Calculated properties

Calculations on MgRh5Al4 (space group P4/mmm) with r2SCAN yield a distance to the convex hull of 13 meV per atom, a cohesive energy E$_c$ of 5.41 eV per atom, a density of states at the Fermi energy of 0.15 per eV per atom, a Sommerfeld parameter γ from the bare DOS at E$_F$ of 3.6 mJ/(mol K²) and a crystal density of 7.97 g cm⁻³. Calculations on La2Cu3Zn (space group Fmmm) with r2SCAN yield a distance to the convex hull of 14 meV per atom, a cohesive energy E$_c$ of 3.73 eV per atom, a density of states at the Fermi energy of 0.60 per eV per atom, a Sommerfeld parameter γ from the bare DOS at E$_F$ of 8.52 mJ/(mol K²) and a crystal density of 6.97 g cm⁻³. With r2SCAN, we obtain for orthorhombic ZnSi$_2$P$_3$ (space group Imm2) a distance to the convex hull of 106 meV per atom, a cohesive energy E$_c$ of 3.72 eV per atom, a density of states at the Fermi energy of 0.17 per eV per atom, a Sommerfeld parameter γ from the bare DOS at E$_F$ of 2.46 mJ/(mol K²) and a crystal density of 3.17 g cm⁻³. Calculations on orthorhombic Hf$_6$PtZn$_5$ (space group Immm) with r2SCAN yield a distance to the convex hull of 71 meV per atom, a cohesive energy E$_c$ of 4.60 eV per atom, a density of states at the Fermi energy of 0.67 per eV per atom, a Sommerfeld parameter γ from the bare DOS at E$_F$ of 19.1 mJ/(mol K²), a crystal density of 12.4 g cm⁻³ and a formation energy with SOC of -0.340 eV per atom. Calculations on tetragonal UNiGa$_5$ (space group P4/mmm) with r2SCAN yield a distance to the convex hull of 0.0 meV per atom, a cohesive energy E$_c$ of 3.88 eV per atom, a density of states at the Fermi energy of 0.48 per eV per atom, a Sommerfeld parameter γ from the bare DOS at E$_F$ of 7.84 mJ/(mol K²), a crystal density of 8.86 g cm⁻³ and a formation energy with SOC of -0.413 eV per atom. Measurements on it find a Sommerfeld coefficient of 21 mJ/(mol K²) (at low temperatures, from the heat capacity, on a single crystal). With r2SCAN, we obtain for tetragonal ScNbPd$_{14}$ (space group P4/mmm) a distance to the convex hull of 36 meV per atom, a cohesive energy E$_c$ of 4.60 eV per atom, a density of states at the Fermi energy of 0.94 per eV per atom, a Sommerfeld parameter γ from the bare DOS at E$_F$ of 35.5 mJ/(mol K²) and a crystal density of 11.1 g cm⁻³. Calculations on tetragonal V$_3$CrMn$_2$ (space group P4/mmm) with r2SCAN yield a distance to the convex hull of 3 meV per atom, a cohesive energy E$_c$ of 4.15 eV per atom, a density of states at the Fermi energy of 0.40 per eV per atom, a Sommerfeld parameter γ from the bare DOS at E$_F$ of 5.58 mJ/(mol K²) and a crystal density of 6.79 g cm⁻³. With r2SCAN, we obtain for WMo3B4 (space group Amm2) a distance to the convex hull of 12 meV per atom, a cohesive energy E$_c$ of 6.68 eV per atom, a density of states at the Fermi energy of 0.42 per eV per atom, a Sommerfeld parameter γ from the bare DOS at E$_F$ of 7.84 mJ/(mol K²), a crystal density of 10.37 g cm⁻³ and a formation energy with SOC of -0.473 eV per atom. With r2SCAN, we obtain for LaMgZn2 (space group P63/mmc) a distance to the convex hull of 0.0 meV per atom, a cohesive energy E$_c$ of 2.49 eV per atom, a density of states at the Fermi energy of 0.37 per eV per atom, a Sommerfeld parameter γ from the bare DOS at E$_F$ of 3.48 mJ/(mol K²) and a crystal density of 5.43 g cm⁻³. Measurements on LaMgZn2 (phase not stated) find a Sommerfeld coefficient of 5.4 mJ/(mol K²) (polycrystal, specific heat). Calculations on tetragonal Sc$_2$ZrCu (space group P4/mmm) with r2SCAN yield a distance to the convex hull of 52 meV per atom, a cohesive energy E$_c$ of 4.52 eV per atom, a density of states at the Fermi energy of 0.94 per eV per atom, a Sommerfeld parameter γ from the bare DOS at E$_F$ of 8.88 mJ/(mol K²) and a crystal density of 4.98 g cm⁻³. With r2SCAN, we obtain for modified-fluorite RuO$_2$ a distance to the convex hull of 74 meV per atom, a cohesive energy E$_c$ of 5.11 eV per atom, a density of states at the Fermi energy of 0.41 per eV per atom, a Sommerfeld parameter γ from the bare DOS at E$_F$ of 2.88 mJ/(mol K²) and a crystal density of 7.76 g cm⁻³. Measurements on RuO2 (P42/mnm) find a cohesive energy of 5.02 eV per atom (heats of formation) and a Sommerfeld coefficient of 5.13 mJ/(mol K²) (from 1.1 to 10 K, from the heat capacity, on a single crystal). Measurements on RuO2 (tetragonal, P42/mnm) find a density of 6970 kg/m³ (298 K). Calculations on tetragonal Ca$_2$ScPd$_9$ (space group P4/mmm) with r2SCAN yield a distance to the convex hull of 33 meV per atom, a cohesive energy E$_c$ of 4.40 eV per atom, a density of states at the Fermi energy of 0.67 per eV per atom, a Sommerfeld parameter γ from the bare DOS at E$_F$ of 19.1 mJ/(mol K²) and a crystal density of 9.01 g cm⁻³.